DFT results

compound, symmetry, measured, method, remark, result
KTl2UTe4, "P2/m, monoclinic", -, r²SCAN+rVV10, -, energy above hull 70 meV/atom; cohesive energy 3.44 eV/atom; states at Fermi level 0.52 per eV per atom; unenhanced Sommerfeld coefficient 9.76 mJ/(mol K²); density 6.89 g/cm³; formation energy with spin-orbit coupling -0.707 eV/atom
Hf2Ti4In2C, "Immm, orthorhombic", -, DFT-r2SCAN, -, energy above hull 62 meV/atom; cohesive energy 5.27 eV/atom; states at Fermi level 0.60 per eV per atom; unenhanced Sommerfeld coefficient 12.78 mJ/(mol K²); density 8.25 g/cm³; formation energy with spin-orbit coupling -0.393 eV/atom
Ti3CrPd12, "P4/mmm, tetragonal", -, DFT-r2SCAN, -, energy above hull 0.0 meV/atom; cohesive energy 4.71 eV/atom; states at Fermi level 0.45 per eV per atom; unenhanced Sommerfeld coefficient 17.0 mJ/(mol K²); density 10.33 g/cm³
cubic tin monotelluride (SnTe), -, "linear thermal expansion coefficient 21 10⁻⁶/K (cubic, 270 K), heat capacity 12 cal/(mol K) (NaCl type, 300 K), standard entropy 98.7 J/(mol K) (298 K)", DFT-PBEsol, -, mean linear thermal expansion coefficient at 300 K 18.84 10⁻⁶/K; mean Grüneisen parameter at 300 K 2.118; heat capacity at constant pressure at 300 K 50.98 J/(mol K); entropy at 298.15 K 100.32 J/(mol K)
Ac3Zn2MnO9, P-3m1, -, r²SCAN+U, -, energy above hull 35 meV/atom; states at Fermi level 0.10 per eV per atom; unenhanced Sommerfeld coefficient 3.6 mJ/(mol K²); density 9.07 g/cm³; formation energy with spin-orbit coupling -2.767 eV/atom
CaMg2Si2, "I4/mmm, tetragonal", -, DFT-r2SCAN, -, energy above hull 29 meV/atom; cohesive energy 3.31 eV/atom; states at Fermi level 0.28 per eV per atom; unenhanced Sommerfeld coefficient 3.35 mJ/(mol K²); density 2.25 g/cm³
Sr2Rh2Ge, "C2/c, monoclinic", -, DFT-r2SCAN, -, energy above hull 15 meV/atom; cohesive energy 4.25 eV/atom; states at Fermi level 0.60 per eV per atom; unenhanced Sommerfeld coefficient 7.05 mJ/(mol K²); density 6.60 g/cm³
NbGe2 (niobium digermanide), "Fddd, orthorhombic", "NbGe2 (P6222): Sommerfeld coefficient 7.35 mJ/(mol K²) (by heat capacity, on a single crystal)", PBEsol+DMFT, -, electronic heat capacity coefficient γ 2.850 mJ/(mol K²)
FeOF, Pmn21, -, r²SCAN+U, -, isochoric heat capacity (50 K) 6.6 J/(mol K); isochoric heat capacity (100 K) 24.3 J/(mol K); isochoric heat capacity (200 K) 48.3 J/(mol K); isochoric heat capacity (298 K) 59.4 J/(mol K); isochoric heat capacity (600 K) 70.2 J/(mol K); isochoric heat capacity (1000 K) 73.2 J/(mol K)
CoAlGe, "P4/nmm, tetragonal", -, PBEsol+DMFT, -, electronic heat capacity coefficient γ 4.773 mJ/(mol K²)
B2 TiFe, -, heat capacity 46.75 J/(mol K) (298 K), "r²SCAN, harmonic, at constant volume", -, harmonic heat capacity at 298 K by r2SCAN 44.0 J/(mol K)
Ta4Nb5, I4/mmm, -, DFT-r2SCAN, -, energy above hull 3 meV/atom; cohesive energy 7.11 eV/atom; states at Fermi level 1.28 per eV per atom; unenhanced Sommerfeld coefficient 27.18 mJ/(mol K²); density 12.17 g/cm³; formation energy with spin-orbit coupling -0.005 eV/atom
LaPd4Pt2, "I4/mmm, tetragonal", -, DFT-r2SCAN, -, energy above hull 28 meV/atom; cohesive energy 5.11 eV/atom; states at Fermi level 0.67 per eV per atom; unenhanced Sommerfeld coefficient 11.06 mJ/(mol K²); density 12.94 g/cm³; formation energy with spin-orbit coupling -0.582 eV/atom
a-Hf11.4Ta10.4Si9.8O68.4, -, -, r²SCAN+rVV10, a learned potential made the glass, vibrational entropy at 300 K 2.25 k_B per atom; zero-point energy 79.9 meV/atom
NbCuSn, "Pnma, orthorhombic", -, DFT-r2SCAN, -, energy above hull 60 meV/atom; cohesive energy 4.58 eV/atom; states at Fermi level 0.11 per eV per atom; unenhanced Sommerfeld coefficient 0.78 mJ/(mol K²); density 8.91 g/cm³; formation energy with spin-orbit coupling -0.052 eV/atom
TaNb14Rh, "Cmmm, orthorhombic", -, DFT-r2SCAN, -, energy above hull 18 meV/atom; cohesive energy 6.54 eV/atom; states at Fermi level 1.14 per eV per atom; unenhanced Sommerfeld coefficient 43.0 mJ/(mol K²); density 9.31 g/cm³; formation energy with spin-orbit coupling -0.077 eV/atom
Ca2ZnMoO6, "P21/c, monoclinic", -, DFT-r2SCAN, -, vibrational entropy (50 K) 10 J/(mol K); vibrational entropy (100 K) 47 J/(mol K); vibrational entropy (200 K) 131 J/(mol K); vibrational entropy (298 K) 203 J/(mol K); vibrational entropy (600 K) 356 J/(mol K); vibrational entropy (1000 K) 478 J/(mol K)
A15 Nb3Pt, Pm-3n, -, DFT-PBEsol, -, lowest optical phonon at the zone centre (negative if imaginary) 67.74 cm⁻¹; mean linear thermal expansion coefficient at 300 K 6.348 10⁻⁶/K; mean Grüneisen parameter at 300 K 1.767; heat capacity at constant pressure at 300 K 99.32 J/(mol K); entropy at 298.15 K 144.16 J/(mol K)
Mo3SnN, Pm-3m, -, DFT-r2SCAN, -, energy above hull 131 meV/atom; cohesive energy 5.08 eV/atom; states at Fermi level 0.53 per eV per atom; unenhanced Sommerfeld coefficient 6.25 mJ/(mol K²); density 9.67 g/cm³; formation energy with spin-orbit coupling -0.085 eV/atom
LaScGa2, P4/mmm, -, DFT-r2SCAN, -, energy above hull 68 meV/atom; cohesive energy 4.05 eV/atom; states at Fermi level 0.55 per eV per atom; unenhanced Sommerfeld coefficient 5.16 mJ/(mol K²); density 5.98 g/cm³
Sr4Pt, "Pm-3m, cubic", -, DFT-r2SCAN, -, energy above hull 26 meV/atom; cohesive energy 3.01 eV/atom; states at Fermi level 0.65 per eV per atom; unenhanced Sommerfeld coefficient 7.70 mJ/(mol K²); density 4.07 g/cm³; formation energy with spin-orbit coupling -0.413 eV/atom
Ga2AlSn, R-3m, -, DFT-r2SCAN, -, energy above hull 130 meV/atom; cohesive energy 3.00 eV/atom; states at Fermi level 0.40 per eV per atom; unenhanced Sommerfeld coefficient 3.72 mJ/(mol K²); density 5.89 g/cm³; formation energy with spin-orbit coupling 0.131 eV/atom
chalcopyrite CGSe (CuGaSe2), -, "linear thermal expansion coefficient 13 10⁻⁶/K (chalcopyrite, along a)", DFT-r2SCAN, -, mean linear thermal expansion coefficient at 300 K 8.821 10⁻⁶/K; mean Grüneisen parameter at 300 K 1.049; heat capacity at constant pressure at 300 K 95.24 J/(mol K); entropy at 298.15 K 144.44 J/(mol K)
Hf4GaC2Bi, "P-6m2, hexagonal", -, DFT-r2SCAN, -, energy above hull 55 meV/atom; cohesive energy 6.46 eV/atom; states at Fermi level 0.26 per eV per atom; unenhanced Sommerfeld coefficient 4.88 mJ/(mol K²); density 12.31 g/cm³; formation energy with spin-orbit coupling -0.730 eV/atom